Calculations on a sheet of MoSSe (Cm) (1-layer-thick film) with HSE06@PBE yield a calculated band gap of 2.16 eV. Measurements on MoSSe (P3m1) find an optical gap of 1.78 eV (film, 1 layer, 0 K, photoluminescence of the neutral exciton).
Calculations on GdKSiTe4 (Pnma) with r2SCAN meta-GGA yield a calculated band gap of 1.31 eV.
Calculations on zinc-blende CdS (F-43m) (-1.5% uniaxial strain along [001]) with B3LYP yield a calculated band gap of 2.34 eV. When unstrained CdS (zincblende, F-43m) is measured, the band gap is 2.4 eV (300 K, direct).
With GW (G0W0@PBEsol), we obtain for B2PSb (P-4m2) (under an applied pressure of 6 GPa) a calculated band gap of 1.05 eV.
With GW (G0W0@r2SCAN), we obtain for PbSb2O6-type CaO6Sb2 (P-31m) a calculated band gap of 5.59 eV. Experimentally, it has a band gap of 3.6 eV (layered structure).
With DFT-LDA, we obtain for antifluorite GeMg2 (Fm-3m) (remark: doubtful: the gap is so narrow that the bands may be crossed or inverted) a calculated band gap of 0.09 eV. When it is measured, the band gap is 0.57 eV.
Calculations on ordered Ge0.25Si0.75 (P3m1) (-1% biaxial strain parallel to (0001)) with HSE06@PBE yield a calculated band gap of 0.94 eV.
With DFT (PBE), we obtain for Li3SiF7 (R3) a calculated band gap of 7.26 eV.
With HSE06 hybrid DFT, we obtain for BaF6Ti (P4_2/mcm) a calculated band gap of 7.00 eV.
With HSE06@PBE, we obtain for GeO8SiSn2 (Pm) (-1.5% biaxial strain parallel to (001)) a calculated band gap of 3.53 eV.
Calculations on Na2O3Ti (C2/m) with HSE06 hybrid DFT yield a calculated band gap of 4.68 eV.
With r2SCAN+D4, we obtain for Br3INb (Immm) a calculated band gap of 1.09 eV.
Calculations on NbS3-I with HSE06 hybrid DFT yield a calculated band gap of 1.12 eV. In the lab, it shows a band gap of 1.0 eV (photoconduction edge).
Calculations on Cl6NiRb2 (Fm-3m) (start: r²SCAN) with GW (G0W0@r2SCAN) yield a calculated band gap of 2.56 eV.
With LDA (VWN), we obtain for B1 CaS (+1.6% biaxial strain parallel to (111)) a calculated band gap of 2.03 eV. In the lab, unstrained CaS (Fm-3m) shows a band gap of 4.4 eV (indirect).
Calculations on rocksalt INa with DFT (PBEsol) yield a calculated band gap of 3.60 eV. Experiment gives it a band gap of 5.9 eV.
With r2SCAN meta-GGA, we obtain for N3Sc4Se (Pm-3m) a calculated band gap of 0.00 eV.
Calculations on Ag9Au4Li3Te8 (R3) with HSE06 hybrid DFT yield a calculated band gap of 0.81 eV.
Calculations on cubic F3RbZn with DFT (PBEsol) yield a calculated band gap of 3.72 eV.
Calculations on KLiPt (P6_3/mmc) with HSE06 hybrid DFT yield a calculated band gap of 0.86 eV.
Calculations on AlBe2Cu (Fm-3m) with r2SCAN meta-GGA yield a calculated band gap of 0.00 eV.
Calculations on O3-NaO2Sc with DFT (PBEsol) yield a calculated band gap of 3.99 eV.
Calculations on LaAl2As2 (P-3m1) with DFT (PBEsol) yield a calculated band gap of 0.00 eV.
Calculations on Ruddlesden-Popper Ba2O4Sn with HSE06@PBE yield a calculated band gap of 4.34 eV.
With GLLB-SC, we obtain for Al2GaInN4 (P4/mmm) (under an applied pressure of 4 GPa) a calculated band gap of 2.50 eV.
Calculations on ordered Ta0.5Nb0.5C (P4/mmm) with DFT-LDA yield a calculated band gap of 0.00 eV.
With r2SCAN meta-GGA, we obtain for Ba3Ge4K (Imm2) a calculated band gap of 0.00 eV.
Calculations on B2BiS6Sc (R-3) with HSE06 hybrid DFT yield a calculated band gap of 2.13 eV.
Calculations on LiNa2O6Rh3 (C2/m) with rSCAN yield a calculated band gap of 1.67 eV.
With DD-r2SCANH with spin-orbit coupling, we obtain for Bi2ILuO4 (P4/mmm) a calculated band gap of 2.35 eV.
Calculations on B1 PbSe with DFT (PBEsol) yield a calculated band gap of 0.17 eV. Measurements on PbSe (Fm-3m) find a band gap of 0.27 eV (powder, diffuse reflectance).
Calculations on AlBP2 (P3m1) with DFT-LDA yield a calculated band gap of 0.35 eV.